Calculated properties

ZrIrP (space group P21/m) by r2SCAN -> energy above hull (E_hull) 20 meV/atom, cohesion energy 6.64 eV/atom, DOS at the Fermi level 0.28 per eV per atom, band-structure Sommerfeld coefficient γ_band 1.98 mJ/(mol K²), ρ 11.27 g cm⁻³, formation enthalpy with spin-orbit coupling -1.226 eV/atom
Au3NbZn2 (space group No. 123) by r2SCAN -> energy above hull (E_hull) 10 meV/atom, cohesion energy 3.48 eV/atom, DOS at the Fermi level 0.37 per eV per atom, band-structure Sommerfeld coefficient γ_band 5.22 mJ/(mol K²), ρ 13.88 g cm⁻³, formation enthalpy with spin-orbit coupling -0.223 eV/atom
defect chalcopyrite CdAl2S4 (space group I-4) by r2SCAN, quasi-harmonic to first order, at constant pressure, with the electrons' part, if any -> heat capacity at constant pressure at 300 K (r2SCAN) 150.5 J/(mol K)
BiRb2Se4Y (space group No. 10) by r2SCAN+rVV10 -> S_vib at 50 K 57.6 J/(mol K), S_vib at 100 K 149.6 J/(mol K), S_vib at 200 K 272.0 J/(mol K), S_vib at 298 K 348.8 J/(mol K), S_vib at 600 K 486.4 J/(mol K), S_vib at 1000 K 588.0 J/(mol K)
EuGe2-type calcium disilicide (CaSi2) by PET-OMAD-S (machine-learned potential) -> linear CTE α_avg (300 K) 12.42 10⁻⁶/K, Gruneisen gamma at 300 K 1.069, isobaric heat capacity at 300 K 67.38 J/(mol K), absolute entropy at 298.15 K 84.27 J/(mol K)
Cd2In2Pd3 (space group No. 166) by r2SCAN -> energy above hull (E_hull) 6 meV/atom, cohesion energy 3.24 eV/atom, DOS at the Fermi level 0.29 per eV per atom, band-structure Sommerfeld coefficient γ_band 4.76 mJ/(mol K²), ρ 9.73 g cm⁻³
Co2GaHg3Ni2 (space group No. 69) by PBEsol+DMFT -> Sommerfeld coefficient γ 24.600 mJ/(mol K²)
Ca3Ni8Pt (space group No. 166) by r2SCAN -> energy above hull (E_hull) 0.0 meV/atom, cohesion energy 4.35 eV/atom, DOS at the Fermi level 0.64 per eV per atom, band-structure Sommerfeld coefficient γ_band 18.2 mJ/(mol K²), ρ 7.42 g cm⁻³, formation enthalpy with spin-orbit coupling -0.251 eV/atom
Cu5Ni2Pt7W2 (space group No. 121) by PBEsol+DMFT -> Sommerfeld coefficient γ 34.80 mJ/(mol K²)
aluminium tetraoxycarbide (Al4CO4) (space group No. 36) by r2SCAN -> average atomic volume at 300 K 12.48 Å³/atom, crystal density (300 K) 2.72 g cm⁻³, static bulk modulus B0 134 GPa, incompressibility at 0 K 132 GPa, incompressibility at 300 K 131 GPa, Cp(300 K) 142.2 J/(mol K); vs observed: volume 12.46 Å³/atom (diffraction)
ZrCuZn11 (space group C2/m) by r2SCAN -> energy above hull (E_hull) 0.0 meV/atom, cohesion energy 2.16 eV/atom, DOS at the Fermi level 0.19 per eV per atom, band-structure Sommerfeld coefficient γ_band 5.7 mJ/(mol K²), ρ 7.80 g cm⁻³
Al3InLa (space group No. 74) by r2SCAN -> energy above hull (E_hull) 16 meV/atom, cohesion energy 3.82 eV/atom, DOS at the Fermi level 0.35 per eV per atom, band-structure Sommerfeld coefficient γ_band 4.10 mJ/(mol K²), ρ 5.00 g cm⁻³
protactinium metal (Pa) (space group No. 139) by r2SCAN -> energy above hull (E_hull) 0.0 meV/atom, cohesion energy 6.37 eV/atom, DOS at the Fermi level 2.16 per eV per atom, band-structure Sommerfeld coefficient γ_band 5.08 mJ/(mol K²), ρ 15.67 g cm⁻³; vs observed: cohesive energy 606.7 kJ/mol (enthalpy of atomisation), Sommerfeld coefficient 5 mJ/(mol K²) (single crystal, small sample calorimetry), density 15.4 g/cm³ (293 K, given as specific gravity)
Ca6MnN5 (space group No. 193) by r2SCAN -> S_vib at 50 K 12 J/(mol K), S_vib at 100 K 61 J/(mol K), S_vib at 200 K 175 J/(mol K), S_vib at 298 K 266 J/(mol K), S_vib at 600 K 455 J/(mol K), S_vib at 1000 K 602 J/(mol K)
Ba2O6WYb (space group No. 2) by r2SCAN+U -> energy above hull (E_hull) 0.0 meV/atom, DOS at the Fermi level 0.28 per eV per atom, band-structure Sommerfeld coefficient γ_band 6.6 mJ/(mol K²), ρ 8.19 g cm⁻³, DOS at the Fermi level (SOC included) 0.32 per eV per atom
Pt5Sn (space group Cmmm) by r2SCAN -> energy above hull (E_hull) 27 meV/atom, cohesion energy 5.51 eV/atom, DOS at the Fermi level 0.82 per eV per atom, band-structure Sommerfeld coefficient γ_band 11.58 mJ/(mol K²), ρ 18.99 g cm⁻³, formation enthalpy with spin-orbit coupling -0.208 eV/atom
Am6MgO12W (space group No. 148) by r2SCAN+U -> energy above hull (E_hull) 95 meV/atom, DOS at the Fermi level 0.28 per eV per atom, band-structure Sommerfeld coefficient γ_band 13.4 mJ/(mol K²), ρ 10.39 g cm⁻³, DOS at the Fermi level (SOC included) 0.31 per eV per atom
InRh2Y (space group No. 123) by r2SCAN -> energy above hull (E_hull) 0.0 meV/atom, cohesion energy 5.17 eV/atom, DOS at the Fermi level 0.15 per eV per atom, band-structure Sommerfeld coefficient γ_band 1.40 mJ/(mol K²), ρ 9.52 g cm⁻³
AgLiNi2Sc4 (space group No. 166) by PBEsol+DMFT -> Sommerfeld coefficient γ 14.744 mJ/(mol K²)
non-crystalline Si:H (57 at.% Si and 43 at.% H, ρ = 1.873 g/cm³) by r2SCAN+rVV10 (remark: a learned potential made the glass) -> S_vib(300 K) 1.78 k_B per atom, zero-point energy per atom 124 meV/atom
ZrMoN (space group P4/nmm) by r2SCAN, harmonic, at constant volume -> isochoric heat capacity at 298 K from r2SCAN harmonic lattice dynamics 61.8 J/(mol K)
amorphous iron-zirconium-tantalum-silicon (59 at.% Fe, 17 at.% Zr, 9 at.% Ta and 15 at.% Si) by r2SCAN (remark: a learned potential made the glass; some cells are partly ordered) -> S_vib(300 K) 3.62 k_B per atom, zero-point energy per atom 37.0 meV/atom
FeGaTa (space group No. 74) by r2SCAN -> energy above hull (E_hull) 4 meV/atom, cohesion energy 5.41 eV/atom, DOS at the Fermi level 0.44 per eV per atom, band-structure Sommerfeld coefficient γ_band 3.12 mJ/(mol K²), ρ 11.95 g cm⁻³, formation enthalpy with spin-orbit coupling -0.257 eV/atom
MoPt3Si4 (space group Pnma) by r2SCAN -> energy above hull (E_hull) 0.0 meV/atom, cohesion energy 5.83 eV/atom, DOS at the Fermi level 0.20 per eV per atom, band-structure Sommerfeld coefficient γ_band 3.68 mJ/(mol K²), ρ 11.14 g cm⁻³, formation enthalpy with spin-orbit coupling -0.640 eV/atom